{"compound": "Mg₆Pd₅HfBr₃₆", "space_group": "P321, no. 150", "method": "DFT-r2SCAN", "ΔEf [eV/atom]": -0.98}
{"compound": "SrInAl", "space_group": "C2/m, no. 12", "method": "DFT-r2SCAN", "ΔEf [eV/atom]": -0.45}
{"compound": "Sr₃PSb", "space_group": "Pmmn, no. 59", "method": "PBEsol+D3(BJ)", "remark": "doubtful: it includes the strain energy of another functional's geometry", "ΔEf [eV/atom]": -1.08}
{"compound": "Sc2V2O7", "space_group": "C2/m", "system": "spins ferromagnetic", "method": "DFT-PBEsol", "ΔEf [eV/atom]": -3.00}
{"compound": "Zr₂Co", "space_group": "I4/mcm, no. 140", "method": "optB86b-vdW", "ΔEf [eV/atom]": -0.29, "experiment": "formation enthalpy -0.2736 eV/atom (298 K, direct synthesis calorimetry)"}
{"compound": "Ge2Zn2STe3", "space_group": "P4/mmm", "method": "DFT-PBEsol", "ΔEf [eV/atom]": -0.15}
{"compound": "CSe₂ (carbon diselenide)", "space_group": "P3̄m1, no. 164", "method": "optB88-vdW", "ΔEf [eV/atom]": 1.37}
{"compound": "Ca5B3N6", "space_group": "Im-3m", "method": "DFT-r2SCAN", "ΔEf [eV/atom]": -1.27}